r2SCAN gives the potassium thallium indium chloride K₂TlInCl₈ (space group I4̄) a volume per atom of 30.5 Å³/atom.
LDA gives the hafnium copper sulfide HfCu₃S₄ (space group P4̄3m) a volume per atom of 19.4 Å³/atom.
r²SCAN+D3(BJ) predicts that C₁₈H₁₄O₂Se₂ (space group P1̄) (-0.75% biaxial strain in the (010) plane) has a volume per atom of 10.5 Å³/atom.
r2SCAN predicts that Nb3WC4 (space group R-3m) has a volume per atom of 11.2 Å³/atom.
r²SCAN+rVV10 gives BaAg₂SiTe₂S₂ (space group Fmm2) a volume per atom of 26.9 Å³/atom.
HSE06 predicts that the calcium zirconium selenide Ca₆ZrSe₈ (space group Fm3̄m) has a volume per atom of 27.4 Å³/atom.
vdW-DF3-opt1 gives CI₄ (space group C2/c) (at 8 GPa) a volume per atom of 26.2 Å³/atom.
MS1 gives intermetallic SrMgAg₂In₂ (space group P3̄m1) a volume per atom of 24.8 Å³/atom.
r2SCAN gives MgP2 (space group Cmce) a volume per atom of 18.7 Å³/atom.
PET-OMAD-S (machine-learned potential) gives the yttrium iron cobalt germanide Y₂FeCoGe₄ (space group C2) (+1.5% biaxial strain in the (001) plane) a volume per atom of 17.4 Å³/atom.
r2SCAN gives intermetallic Ba₄Sr₅ (space group I4/mmm) a volume per atom of 61.9 Å³/atom.
SCAN predicts that Ta (space group Im3̄m) has a volume per atom of 17.5 Å³/atom. Experimentally, Ta (Im-3m) has a volume of 18.01 Å³/atom (diffraction).
OFR2 gives CuGaSe2 (space group I-42m) a volume per atom of 23.2 Å³/atom. In the lab, CuGaSe2 (I-42d) shows a volume of 21.76 Å³/atom (293 K, diffraction).
PET-OMat-S+D3(BJ) (machine-learned potential) gives wurtzite ZnS a volume per atom of 19.5 Å³/atom. In experiments on it, the volume is 19.81 Å³/atom (diffraction).
PBEsol predicts that Sn3Zn2Te5 (space group R-3m) has a volume per atom of 27.4 Å³/atom.
r2SCAN predicts that the gallium chromium nitride GaCr₄N₃ (space group Cmcm) has a volume per atom of 10.3 Å³/atom.
LDA gives the barium gold phosphide BaAuP (space group P6̄m2) (+0.5% uniaxial strain along [0001]) a volume per atom of 24.5 Å³/atom.
r²SCAN+rVV10 predicts that ZnSc₂O₃(TeO₃) (space group P2₁/c) (no spin) has a volume per atom of 12.4 Å³/atom.
r2SCAN gives intermetallic CaY₂Zn₃ (space group P4/mmm) a volume per atom of 23.2 Å³/atom.
PBEsol gives ordered CdAs₀.₇₅P₁.₂₅ (space group P2) a volume per atom of 22.8 Å³/atom.
r²SCAN+U gives the magnesium manganese scandium oxide MgMnSc₂O₆ (space group R3̄) a volume per atom of 10.6 Å³/atom.
MACE-MPA-0 (machine-learned potential) gives intermetallic La₃RuZn₂ (space group P4/mmm) (-0.8% biaxial strain in the (001) plane) a volume per atom of 25.1 Å³/atom.
r2SCAN predicts that Ba2Au4In2Al (space group I4/mmm) has a volume per atom of 26.0 Å³/atom.
PET-OMAD-S (machine-learned potential) predicts that AgPtB (space group P-3m1) has a volume per atom of 13.0 Å³/atom.
WC gives intermetallic MoRu₂Ni (space group P6̄m2) (at 1.5 GPa) a volume per atom of 13.2 Å³/atom.
r2SCAN gives the lanthanum tin fluoride La₂SnF₈ (space group C2/m) a volume per atom of 14.3 Å³/atom.
r²SCAN+rVV10 gives KTlS (space group P21/m) a volume per atom of 30.7 Å³/atom.
r²SCAN+D3(BJ)-ATM+SOC gives the copper gallium sulfide Cu₃GaS₄ (space group I4̄2m) a volume per atom of 17.7 Å³/atom.
PET-OMat-S (machine-learned potential) gives Ge₆Se₅Te (space group C2/m) a volume per atom of 24.2 Å³/atom.
r2SCAN gives Rb₄ZnGa₁₂Sb₄P₆ (space group I4̄3m) a volume per atom of 23.9 Å³/atom.
r2SCAN gives corundum-type Mg₄Ta₂O₉ (at 6 GPa) a volume per atom of 10.4 Å³/atom. In experiments on Mg4Ta2O9 (P-3c1) at ambient pressure, the volume is 10.82 Å³/atom (diffraction).
r2SCAN predicts that intermetallic SrRuSn₂ (space group P2₁/m) has a volume per atom of 26.0 Å³/atom.